At the r2SCAN+D4 level, VIOF6 (P-1, No. 2) shows a theoretical density of 3.48 g/cm^3 and an E_compound − E_competing phases of 42 meV/atom.
According to r²SCAN, Lu4B2O9 (P21/c, No. 14) has a V/N of 11.3 Å^3/atom.
According to PBE, AlScN2 (P4/mmm, No. 123) ((100) plane strained biaxially by +2.4%, remaining dimensions unchanged) has a calculated minimum vertical band gap of 0.689 eV.
According to r2SCAN+rVV10, ScCsO2 (P63/mmc, No. 194) has a calculated energy gap of 2.91 eV.
At the PBEsol level, 1T-nickel ditelluride shows a square-wire resistivity ρ (w = 8 nm, T = 300 K) of 33.5 uOhm cm.
At the HSE06@PBE level, a two-dimensional crystal of BiSbTe3 (P2/m, No. 10) (2-layer) shows an E_vac − E_VBM of 4.87 eV.
According to r²SCAN, VCoB8 (Fdd2) has a net spin moment of 0.06 μB per atom.
According to r²SCAN, Co2CeB2C (I4/mmm, No. 139) has a ΔHf of -0.41 eV/atom.
According to r2SCAN+U, MoOsLiO6 (P42nm, No. 102) has a V/N of 10.8 Å^3/atom.
According to r²SCAN, CdCu (P4/mmm, No. 123) has a calculated energy gap of 0.00 eV.
According to r²SCAN, IrFeMn6Ge (Pmn21, No. 31) has a theoretical density of 8.74 g/cm^3 and a cohesive energy (E_coh) of 4.08 eV/atom.
At the r²SCAN level, Mg3Pd3Sn2Ge (Imm2) shows a photon-energy span of the optically clear window above the lowest-lying plasmon mode of 0.00 eV, a hyperbolic bandwidth of 0.00 eV, a CIELAB chroma C*ab of 52, a CIELAB lightness of 93, a redness (a*) of -13 and a b* value of 50.
According to PBEsol, Al3Cu (Pm-3m, No. 221) has a near-Fermi-level density of states (DOS, window half-width ≈ 0.2 eV) of 0.351 states/eV per atom and a mean Fermi velocity ⟨vF⟩ of 12.81 10⁵ m/s.
At the r²SCAN level, Cs2TeOF4 (Cmcm, No. 63) shows a ΔHf of -2.47 eV/atom.
At the PBE level, BiLi2Na (P63/mmc, No. 194) shows a theoretical density of 4.07 g/cm^3, an E_compound − E_competing phases of 80 meV/atom and a cohesive energy (E_coh) of 2.13 eV/atom.
According to PBEsol, AlB2-type vanadium diboride has a V/N of 7.7 Å^3/atom. Experiment gives it a volume of 7.93 Å³/atom (295 K, diffraction).
At the HSE06@PBE level, defect chalcopyrite HgIn2Te4 (I-4) shows a calculated minimum vertical band gap of 1.156 eV. Experiment gives it a band gap of 0.86 eV.
According to PBEsol, barium monosilicide (BaSi) (Cmcm, No. 63) (remark: doubtful) has a mean Fermi velocity ⟨vF⟩ of 2.828 10⁵ m/s.
According to PBEsol, lutetium (Lu) (P63/mmc, No. 194) has a lowest optical phonon frequency at Γ (imaginary shown as negative) of 72.51 cm⁻¹, a basal-plane resistivity due to electron-phonon scattering at 300 K of 53.62 uOhm cm, a phonon resistivity ρph parallel to c at T = 300 K of 24.76 uOhm cm, a λep of 0.573 and a mean free path le of conduction electrons at 300 K of 2.683 nm. Experiment gives it a resistivity of 76.6 μΩ cm (in the basal plane, 295 K, handbook value), a resistivity of 34.7 μΩ cm (single crystal, along c, 298 K) and an electron–phonon coupling constant of 0.31.
According to r2SCAN+rVV10, Rh3Pr2Ge (R-3m, No. 166) has a max. plasma freq. of 5.56 eV and a plasma frequency anisotropy ωp,max/ωp,mid of 1.4.
At the PBEsol level, YRu2B2 (Fddd) shows a direction-averaged CLTE (PBEsol, full QHA, T = 300 K) of 5.1 10⁻⁶/K and a fraction of the positive expansion contribution compensated by NTE modes (mode Grüneisen parameter γi < 0) at 300 K, calculated with PBEsol of 4 %.
According to PET-OMAD-S (machine-learned potential), chalcopyrite copper indium sulfide has a bulk modulus B0 of 73 GPa. As measured, it has a bulk modulus of 71.1 GPa (chalcopyrite).
According to r²SCAN, LiSr2CuH6 (P4/mmm) has a maximum phonon frequency ω_max at the Gamma point (no NAC) of 1167 cm⁻¹.
According to r²SCAN, MnNi2Zn2 (P2/m) has a highest magnetic moment on any atom of 3.66 μ_B, a Js of 0.00 T, a magnitude of the spin polarisation of the Fermi-level density of states of 0.0 % and an energy advantage of parallel spin alignment over the best alternative arrangement of -14 meV per magnetic atom.